Calculated properties

| compound | symmetry | case | experimental value | theory | remark | result |
|---|---|---|---|---|---|---|
| monoclinic Ti2V2C3 | No. 12 | - | - | r2SCAN meta-GGA | - | elastic constant (C11) 403 GPa; elastic constant (C12) 126 GPa; elastic constant (C13) 129 GPa; elastic constant (C22) 439 GPa; elastic constant (C23) 109 GPa; elastic constant (C33) 401 GPa |
| CdIrAlSn | Cmc21 | - | - | r2SCAN meta-GGA | - | density of states within about 0.4 eV of the Fermi level 0.315 states/eV per atom; energy of mixing from CdIrSn2 and CdIrAl2 in the Cmcm structure -1.411 meV/atom |
| monoclinic Rb2MgNp2Se6 | No. 12 | - | - | r2SCAN+rVV10 | - | sizes of spin moments (with spin-orbit coupling, Np) 2.88 μB |
| monoclinic Zr3Pd2Ga4 | No. 12 | - | - | r2SCAN meta-GGA | - | interband ε2 (3 eV) 14; interband ε2 (5 eV) 10 |
| SrRuSi3 | I4mm | - | - | r2SCAN meta-GGA | - | width of hyperbolic range 0.00 eV; mean interband ε2 from 800 to 2500 nm 49 |
| monoclinic Ta2Ru2NiCo3 | No. 12 | - | - | DFT (PBEsol) | - | resistivity at 300 K 21.3 μΩ cm |
| monoclinic Rb2TcCl2I4 | No. 12 | (110) surface plane, slab thickness = 6.1 Å | - | HSE06 hybrid DFT | doubtful: the run may have ended in a false, metastable or unconverged electronic or spin state | calculated band gap 0.00 eV |
| A-type yttria | - | -3.6% axial strain in the [1-100] direction | unstrained Y2O3 (Ia-3): volume = 14.89 Å³/atom (diffraction) | r2SCAN meta-GGA | - | volume 13.5 Å³ per atom |
| Zn6GeO8 | Fm-3m | at 6 GPa | - | N12 | - | calculated band gap 0.00 eV |
| tetragonal barium trisulfide (BaS3) | No. 113 | (101) surface plane | - | the study of adsorption in HSE06 (starting from r2SCAN+rVV10's structures) | - | adsorption energy of H by HSE06 0.30 eV |
| cubic Tl6Mo2O9 | No. 225 | - | - | HSE06 hybrid DFT | - | calculated least direct gap 2.56 eV; calculated band gap with spin-orbit coupling 2.35 eV |
| orthorhombic Gd2VAsO8 | No. 51 | superlattice with a 2 + 2 repeat | - | optB88-vdW+U+SOC | - | largest spin moment on one atom 6.795 μB; largest orbital moment on one atom, in size 0.009 μB |
| tetragonal Nb5In | No. 123 | (001) in-plane biaxial strain of +1.2% | - | DFT (PBEsol) | - | lowest optical phonon at the zone centre (negative if imaginary) 90.98 cm⁻¹ |
| Cu2Ti3O8 | C2/m | - | - | r2SCAN+U | without scattering by spins | lattice thermal conductivity along a at 300 K by the Boltzmann equation in r2SCAN+U 3.06 W/(m K); lattice thermal conductivity along b at 300 K by the Boltzmann equation in r2SCAN+U 4.35 W/(m K); lattice thermal conductivity along c at 300 K by the Boltzmann equation in r2SCAN+U 3.79 W/(m K); lattice thermal conductivity in its best direction at 300 K by the Boltzmann equation in r2SCAN+U 4.35 W/(m K); mean lattice thermal conductivity with one isotope of each element at 300 K by the Boltzmann equation in r2SCAN+U 3.78 W/(m K) |
| monoclinic Na3CePr2S6 | No. 12 | - | - | r2SCAN+rVV10 | - | formation energy -2.07 eV per atom |
| orthorhombic Th5Pt4Cd | No. 55 | - | - | r2SCAN meta-GGA | - | formation energy -1.01 eV per atom |
| cubic FrCrN2 | No. 227 | - | - | r2SCAN meta-GGA | - | sizes of spin moments (with spin-orbit coupling, Cr) 1.02 μB; sizes of spin moments (with spin-orbit coupling, N) 0.16 μB; net spin moment (with spin-orbit coupling) 1.00 μB per formula unit |
| quartz (silicon dioxide) | No. 154 | S_O-S_O associate | - | HSE06 hybrid DFT | S_O(+2) may not be converged; the host may rearrange around S_O(+2) | binding energy (positive if they attract) (Fermi level at the valence band's top) 0.70 eV |
| sulvanite-type copper vanadium telluride | - | Cu_V center | - | r2SCAN+rVV10 with HSE06 band edges | further charges may be stable | transition level above valence band (-1/-2) 0.86 eV; transition level below conduction band (-1/-2) 0.23 eV |
| HgGaAsBr2 | Fddd | - | - | r2SCAN+rVV10 | - | formation energy -0.58 eV per atom |
| tetragonal Be5Te3Se2 | No. 119 | electron transport | - | HSE06 + SOC | - | highest power factor over relaxation time (300 K) 6.5 ×10¹⁰ W/(m K² s); highest power factor over relaxation time (600 K) 19 ×10¹⁰ W/(m K² s); highest power factor over relaxation time (900 K) 36 ×10¹⁰ W/(m K² s) |
| triclinic Fe5O(PO4)3 | No. 2 | - | - | r2SCAN+U | - | formation energy -2.07 eV per atom |
| orthorhombic CaMgGe | No. 62 | Mg_i center | - | r2SCAN with HSE06 band edges | further charges may be stable | transition level above valence band (+2/+1) 0.24 eV; transition level below conduction band (+2/+1) 0.05 eV; transition level above valence band (+1/0) 0.28 eV; transition level below conduction band (+1/0) 0.01 eV |
| delta-AgV2O5 | - | - | - | r2SCAN+U | - | density 5.10 g/cm³; energy above competing phases -6 meV/atom |